DFT results

r2SCAN predicts that Fe₃Si in Pm3̄m has a ρ_calc of 6.98 g/cm³, a cohesive energy (E_coh) of 4.87 eV atom⁻¹ and a density of states at the Fermi level of 0.48 per eV per atom. In the lab, Fe3Si (Fm-3m) shows a density of 7.191 g/cm³ (single crystal, 293 K).
PET-OMAD-S (machine-learned potential) predicts that galena (PbS) (initial space group Pmmn) has a VRH shear modulus G of 25.23 GPa, a Young's modulus (Voigt–Reuss–Hill average) of 65.33 GPa, a C11 of 135.8 GPa, a C12 of 11.50 GPa, a C44 of 12.30 GPa and an energy difference ΔE vs. the rock salt (B1) structure of 0.25 meV per atom. In the lab, it shows a shear modulus of 31.9 GPa (galena, 298 K, isotropic average), a Young's modulus of 83.3 GPa (galena), a C11 of 127 GPa (galena, single crystal, 298 K), a C12 of 29.8 GPa (300 K) and a C44 of 23 GPa (300 K).
r2SCAN gives CaSi₂ in I4/mmm an atomic volume of 24.0 A^3/atom. Experiment gives CaSi2 (P-3m1) a volume of 22.25 Å³/atom (diffraction).
PBE gives HfTaC₂ in P4/mmm a softest optical mode frequency at q = 0 (negative if unstable) of 155.4 cm⁻¹.
r2SCAN predicts that BiSeI in Pmmn has an optical permittivity ε_opt of 12.83.
PBE+D3 predicts that BiAsF₁₀ in P4/m has a compression modulus of 22 GPa.
Stillinger-Weber (force field) gives Zn₂HgS₂Te in P3m1 (remark: without LO-TO splitting) a top zone-centre optical mode of 416 cm⁻¹.
r2SCAN gives Li2Hg2Al in R-3m a ρ_calc of 8.16 g/cm³, an energy relative to competing phases of 57 meV per atom, a cohesive energy (E_coh) of 1.78 eV atom⁻¹ and a density of states at the Fermi level of 0.21 per eV per atom.
r2SCAN gives CuNa₂F₄ in P2₁/c a ρ_calc of 3.66 g/cm³, an energy relative to competing phases of -17 meV per atom and a cohesive energy (E_coh) of 3.88 eV atom⁻¹.
PET-MAD-S 1.6 (machine-learned potential) predicts that W₂BSi in P6̄m2 (remark: without LO-TO splitting) has a top zone-centre optical mode of 697 cm⁻¹.
PBEsol predicts that Sr3CaTe4 in Pm-3m has a ρ_calc of 4.835 g/cm³, a ⟨dNN⟩ of 3.268 angstrom, a lattice constant a of 6.537 angstrom, an average distance from Sr to its 6 nearest neighbors of 3.268 angstrom and an average distance from Ca to its 6 nearest neighbors of 3.268 angstrom.
r2SCAN gives Pd₂LaGe₂ in I4/mmm an E_f of -0.89 eV atom⁻¹.
a calculation of effective masses (r²SCAN on HSE06+D3's structure, without spin-orbit coupling) predicts that HfS3 in P21/m has a magnitude of the exchange splitting of the valence band edge of 0.00 eV.
PBE predicts that V substituting for Ta in TaCuS2 in P63mc (1 in 8) has a lattice constant a of 3.366 angstrom, a lattice parameter c of 13.30 angstrom, a ⟨dNN⟩ (dopant site, 6-fold coordination) of 2.439 angstrom and a relative change in volume per atom of -0.870 %.
PBEsol predicts that the Sn₂AuLi(101̄0) surface in P3̄m1 (11.3 Å thin film) has a workfunction of 3.99 eV.
PBEsol predicts that Y₄P₃S in Pm3̄m has a compression modulus of 96 GPa.